- Zn4Se3S [P-43m], N on S's site, in the growth that favours it most: r2SCAN with HSE06 band edges defect formation energy of the +1 charge state for EF at the valence band edge 3.23 eV, defect formation energy of the 0 charge state for EF at the valence band edge 2.76 eV, defect formation energy of the -1 charge state for EF at the valence band edge 2.88 eV
- B1 titanium carbide: SCAN volume 10.1 A^3/atom [measured: volume 10.13 Å³/atom (diffraction)]
- CuCoSnSe4 [Imma]: DFT-LDA calculated electronic band gap 0.00 eV
- SnSSe [Pmn21]: r2SCAN+D3(BJ) lowest q = 0 optical phonon frequency ν_opt (minus sign if imaginary) 23.20 1/cm
- Tm5Re2O12 [C2/m]: r²SCAN E_f -3.26 eV per atom
- MnFeB [Cmcm]: r²SCAN plasma frequency 4.04 eV, root mean square (RMS) electron velocity on the Fermi surface 3.68 ×10⁵ m/s, product of electrical resistivity ρ and carrier mean free path λ 11.8 ×10⁻¹⁶ Ω m², lowest Drude plasma frequency 3.34 eV, largest principal plasma frequency 4.44 eV, product of resistivity and electron mean free path along the most favourable axis 9.50 ×10⁻¹⁶ Ω m²
- Na2UTiS4 [P2/m]: r²SCAN cohesive energy of the solid 4.68 eV per atom, D_calc 4.52 g/cm³, DFT+SOC formation energy -1.664 eV per atom
- ordered BeAl0.5Ga0.5SiAs3 [P1]: GGA-PBEsol direction-averaged hole mass mh (harmonic mean) 0.248 m₀
- CaCoSnO4 [Imma], Mössbauer hyperfine parameters of 119Sn: r²SCAN Sn Mössbauer isomer shift with respect to CaSnO3 or SnO2 0.29 mm/s, nuclear quadrupole splitting of Sn 0.90 mm/s, zz component of the Sn electric-field-gradient tensor in its principal axis system -9.84 ×10²¹ V/m², asymmetry parameter η of the Sn EFG tensor 0.79
- MgV4O8 [Pm]: r2SCAN+U electron effective mass at 5° from c* 2.2 m₀, electron m* (∥ b) 8.7 m₀, conduction-band effective mass at 5° from the a axis 13 m₀
- SrRu3Sn6 [Cmcm]: r²SCAN resistivity × MFP, worst axis 221 ×10⁻¹⁶ Ω m²
- Sr4GeS5 [I4/mmm]: GGA-PBEsol Debye characteristic temperature from elastic data 336.1 K
- Ba3PO2N2H [P21/c]: r²SCAN G 36 GPa, elastic modulus (E) 91 GPa
- Ca2HfRh5Si2 [P4/mbm]: r²SCAN unscreened Drude plasma energy 3.75 eV, minimum unscreened plasma energy over polarizations 2.36 eV, energy of the lowest plasmon mode 13.56 eV, plasmonic figure of merit −ε′/ε″ at 633 nm 0.03, solar absorptivity of the opaque material 46 %, daylight transmittance of a 10 nm film 36 %
- MnP2S6 [R3]: r2SCAN+rVV10 Mn 3d PDOS per atom integrated over occupied states 5.3, VBM-referenced center of mass of the occupied Mn 3d partial DOS -3.19 eV, P 3p PDOS per atom integrated over occupied states 2.9, S 3p PDOS per atom integrated over occupied states 4.5, VBM-referenced center of mass of the occupied S 3p partial DOS -2.64 eV
- InAsSe3 [Cmc21], F(Se), on the 4a site, fractional coordinates 0, 0.42, 0.32: r2SCAN+rVV10 with HSE06 band edges (remark: further charges may be stable) (+/0) charge transition level above the VBM 1.22 eV, (+/0) charge transition level below the CBM 0.00 eV
- MgFeAs2O7 [P21/c]: r2SCAN+U average net Bader charge per Mg atom 1.79 e, average net Bader charge per Fe atom 1.53 e, average net Bader charge per As atom 2.88 e, average net Bader charge per O atom -1.30 e
- BiRhI6 [C2]: HSE06+D3(BJ) lowest q = 0 optical phonon frequency ν_opt (minus sign if imaginary) 20.83 1/cm
- ordered Na0.8Li0.2I [Immm]: GGA-PBEsol orientationally averaged electronic relative permittivity εr,∞ 3.615, static refractive index n(0) averaged over directions 1.901
- Mn6N [P-31m], +1.6% isotropic strain within the (0001) plane: DFT-LDA density of states N(E) averaged over approximately EF ± 0.2 eV 1.059 states/eV per atom, total energy per atom referenced to zero strain 7.897 meV atom⁻¹, average of the two in-plane principal stresses (tension taken as positive) 8.031 GPa
- Bi2CoO6 [P321]: r2SCAN+U electronic density of states at the Fermi level N(EF) 0.34 per eV per atom
- Mg3PtAl3Si2 [P-62m]: r²SCAN reflectance dip wavelength 480 nm, reflectance at the dip 52 %
- PtMoSe3Te [Pm]: SevenNet-0 (machine-learned potential) (remark: doubtful: it includes the strain energy of another functional's geometry) E_f -0.37 eV per atom
- WMoAsPBr2 [P3m1], 1 + 1 superlattice: rev-vdW-DF2 volume 19.8 A^3/atom